Simulation summary

Ag4Au4Al (I4/mmm) by DFT (r2SCAN) => average QTAIM charge of Ag 0.13 e, average QTAIM charge of Au -0.56 e, average QTAIM charge of Al 1.71 e
α-quartz GeO2, H(i) defect by DFT (r2SCAN) (remark: the host may rearrange around H_i(-1)) => metastable acceptor level (0/−1) above E_v 3.52 eV
Ta2Co (I4/mcm) by PET-OMat-S (machine-learned potential) => V/N 15.5 A^3/atom; vs experiment: volume 15.49 Å³/atom (diffraction)
Ni5O6 (C2/m) by r2SCAN+U => average QTAIM charge of Ni 1.37 e, average QTAIM charge of O -1.14 e